DFT results

r2SCAN predicts that ZrCo$_{6}$Ge$_{6}$ (space group P6/mmm) has a net magnetic moment of 0.00 μB/atom. r2SCAN gives Sc$_{7}$Ni$_{3}$P$_{3}$S$_{5}$ (space group Pm) a net magnetic moment of 0.00 μB/atom. r²SCAN+U predicts that KCu4(AsO4)3 (space group C2/c) has a net magnetic moment of 0.00 μB/atom. In the lab, VAu4 (I4/m) shows a saturation moment per atom of 0.2013 μB (pulsed-field magnetization). r2SCAN gives VAu$_{4}$ (space group I4/m) a net magnetic moment of 0.00 μB/atom. r2SCAN gives VIrBe$_{4}$ (space group P6$_{3}$mc) a net magnetic moment of 0.29 μB/atom. WC gives CuV$_{2}$O$_{6}$ (space group P$\bar{1}$) (+0.5% uniaxial strain along [001]) a net magnetic moment of 0.11 μB/atom. r2SCAN predicts that Ti$_{6}$NiGe$_{2}$ (space group P$\bar{6}$2m) has a net magnetic moment of 0.00 μB/atom. r²SCAN+U predicts that SrFe$_{2}$F$_{6}$ (space group C2/m) has a net magnetic moment of 0.00 μB/atom. r²SCAN+rVV10 predicts that Ba$_{8}$Bi$_{4}$O$_{17}$ (space group Cm) has a net magnetic moment of 0.00 μB/atom. r2SCAN gives Cr$_{5}$P$_{3}$ (space group P6$_{3}$/mcm) a net magnetic moment of 0.00 μB/atom. r2SCAN predicts that MgTa2N4 (space group R-3) has a net magnetic moment of 0.00 μB/atom. r2SCAN predicts that C14 HfAl$_{2}$ has a net magnetic moment of 0.00 μB/atom. PBE0 predicts that ZrSiO4 (space group I41/amd) has a net magnetic moment of 0.00 μB/atom. r²SCANh gives LiCu$_{5}$Ta$_{2}$Te$_{8}$ (space group P$\bar{4}$m2) a net magnetic moment of 0.00 μB/atom. r²SCAN+U+rVV10 predicts that MnGe2Cl6 (space group C2/m) has a net magnetic moment of 0.00 μB/atom. r2SCAN gives Cu2NiSnSe4 (space group P1) a net magnetic moment of 0.00 μB/atom.